DFT results

ZrNiSb in Pnma by PBEsol+DMFT at 600 K with a fixed double counting, paramagnetic -> DMFT spectral gap in the paramagnetic state 0.0 eV, effective mass enhancement from dynamical mean-field theory 1.11, coefficient of the T-linear electronic heat capacity per formula unit in DMFT 4.0 mJ/(mol K²), largest DMFT instantaneous on-site magnetic moment (z component) 0.95 μB, largest screened local moment along one axis from paramagnetic DMFT 0.03 μB
LaCuSi2 in R-3m by PBEsol -> lowest zone-center optical phonon frequency (negative if imaginary) 106.9 cm-1, ρab (phonon-limited, 300 K) 22.93 uOhm cm, phonon-induced electrical resistivity in the c direction at room temperature 41.41 uOhm cm, EPC constant λ 0.346, electron mean free path at room temperature 9.368 nm
C21H15NO3 in P-1 by r2SCAN+rVV10 -> effective mass of holes in a direction inclined at 13° to [10−1] 3.3 m0, effective mass of holes in a direction inclined at 26° to [101] 12 m0, effective hole mass along a direction 5 degrees from the crystallographic b axis 33 m0
NbNi2 in Immm, +1.2% (001) biaxial strain by vdW-DF-cx (remark: doubtful: the differences between the cells may be largely numerical noise or rounding) -> lowest zone-center optical phonon frequency (negative if imaginary) 162.7 cm-1
MgHPO3·6H2O in R3 by r2SCAN+rVV10 -> electron effective mass in the ab plane 0.66 m0, effective mass of electrons along the crystallographic c axis 1.2 m0
1L WSSe (Se side down)/Ti(11-20) interface by r2SCAN+rVV10 -> Wad (unrelaxed) 1.18 J/m^2, vertical distance between the monolayer and the surface 2.32 Å, WF of the contact 3.33 eV, vacuum-level shift ΔE_vac upon sheet adsorption 1.33 eV
BaCuTiS3 in Cmcm by r²SCAN -> electron density-of-states effective mass 1.6 m0, effective density of states at the conduction band edge at room temperature 4.9e+19 per cm³, gap to the next-higher conduction band in the same spin channel 0.28 eV, energy distance to the bottom of the conduction band of opposite spin 0.33 eV, effective mass (holes) 3.8 m0, hole DOS mass mdh 7.3 m0
RbV2O6H in C2/c by HSE06 -> theoretical Eg 4.77 eV
CaMgAg in Pnma, (100) facet, terminated by Ag over Mg by r²SCAN -> isotropic surface stress f (tensile positive) 0.1 N/m
Cs6O2BrCl in R3 by r2SCAN+rVV10 -> electron effective mass in the ab plane 0.40 m0, effective mass of electrons along the crystallographic c axis 0.38 m0
Y2InB2 in Cmmm by r²SCAN -> electric field gradient Vzz at Y 5.19 ×10²¹ V/m², (Vxx − Vyy)/Vzz at the Y site 0.16, electric field gradient Vzz at In -9.29 ×10²¹ V/m², (Vxx − Vyy)/Vzz at the In site 0.07, abs(CQ) for In 173 MHz, highest zero-field quadrupole resonance frequency of the In nuclei 28.9 MHz
Hf3Co2NiGa3 in P-62m by r²SCAN -> number of electrons in occupied 4s states per Ga atom 1.1, centre of gravity of the occupied Ga 4s states with respect to the Fermi energy -7.02 eV, number of electrons in occupied 4p states per Ga atom 2.5, centre of gravity of the occupied Ga 4p states with respect to the Fermi energy -3.07 eV
YPb2 in Cmcm, +1.5% biaxial strain in the (100) plane by PBEsol -> lowest zone-center optical phonon frequency (negative if imaginary) 32.38 cm-1
Ta4AlC3 in P63/mmc by r²SCAN -> B0 249 GPa [measured: bulk modulus 261 GPa (powder, anvil cell compression)]
Bi4SiSe7 in P-3m1, negative charge carriers (e⁻) by HSE06+SOC -> thermoelectric power (TEP) at 900 K with doping of 1e+18 per cubic centimetre -126 μV/K, thermoelectric power (TEP) at 900 K with doping of 1e+19 per cubic centimetre -147 μV/K, thermoelectric power (TEP) at 900 K with doping of 1e+20 per cubic centimetre -121 μV/K
SrLaPt10 in Pmmm by r²SCAN -> C_abs/V of a small sphere in water (400–700 nm) 14 μm²/μm³, C_abs/V of a small sphere in water (700–1350 nm) 4.1 μm²/μm³